In2Si2O7 (C2/m); DD-PBE0; computed Eg 5.95 eV
In3GaP4 (P-43m, #215); hybrid DFT (HSE06); computed Eg 1.64 eV [experiment: In0.75Ga0.25P (P63mc): band gap 1.6 eV (nanostructure, 10 K, photoluminescence assigned to band-to-band emission)]
AlSiTe3 (C2/m, #12), +0.5% biaxial strain parallel to (001); r²SCAN0; computed Eg 2.55 eV
Ag2HgGeTeSe3 (Cm, #8); HSE06 with spin-orbit coupling; computed Eg 0.32 eV
Pt3SnO8 (Pm, #6); hybrid DFT (HSE06); computed Eg 2.91 eV
Cu2GeS2Se (Imm2, #44), in the unit cell of Cu2SiS2Se; hybrid DFT (HSE06); computed Eg 0.88 eV
ScMnCu2 (P4/mmm, #123); DFT-PBEsol; computed Eg 0.00 eV
2H-AlP; hybrid DFT (HSE06); computed Eg 2.67 eV [experiment: AlP (F-43m): band gap 2.45 eV (300 K)]
Ba3InO (Pm-3m), +2% biaxial strain in the (001) plane; TM; computed Eg 0.00 eV
Sc2Zr4C3S3 (C2/c, #15); DFT (r2SCAN); computed Eg 0.00 eV
CuMg2InSe4 (Cm, #8); r²SCAN+rVV10; computed Eg 0.25 eV
FePd3Cu2 (P4/mmm); hybrid DFT (HSE06); computed Eg 0.00 eV
BaPt3In2 (P6/mmm, #191); DFT (r2SCAN); computed Eg 0.00 eV
Sb2F13 (P-1, #2); hybrid DFT (HSE06); computed Eg 0.00 eV
AgInAl4Se8 (C2, #5); hybrid DFT (HSE06); computed Eg 1.77 eV
La4CoZn (P-1, #2); DFT (r2SCAN); computed Eg 0.00 eV
Na2InSbI3Br3 (P1); GW (G₀W₀@r²SCAN); computed Eg 2.62 eV
K4ZnP2S8 (P-1, #2); hybrid DFT (HSE06); computed Eg 3.53 eV
Ba2SrV2O8 (R3m, #160); hybrid DFT (HSE06); computed Eg 5.35 eV
Sr2PbO4-type Cd2SnO4, uniaxial strain ∥ [001]: +2.25%; evGW@r²SCAN; computed Eg 1.91 eV
Ga4Bi3Sb (P-43m, #215); hybrid DFT (HSE06); computed Eg 0.00 eV
Na2Sc2USe6 (C2/m, #12); r²SCAN+rVV10; computed Eg 0.81 eV
Li7Mn20O40 (Cm, #8); r²SCANh; computed Eg 1.57 eV
C16H30Si2 (P-1, #2), under 1 GPa pressure; DFT (LDA); computed Eg 3.55 eV
Sc3Co2In3 (Immm, #71); DFT (r2SCAN); computed Eg 0.00 eV
InSbS4 (P2/m, #10); r²SCAN+rVV10; computed Eg 0.56 eV
TiNb2Ga4 (I4/mmm, #139); DFT (r2SCAN); computed Eg 0.00 eV
NaAgF2 (P63/mmc, #194); r²SCAN+rVV10; computed Eg 1.96 eV
gillespite-type SrCrSi4O10; hybrid DFT (HSE06); computed Eg 4.11 eV
PtTiO4 (I41md, #109); hybrid DFT (HSE06); computed Eg 2.33 eV
Ti3OsSe8 (C2/m, #12); hybrid DFT (HSE06); computed Eg 0.00 eV
Y6RuCl10 (P-1, #2); hybrid DFT (HSE06); computed Eg 0.70 eV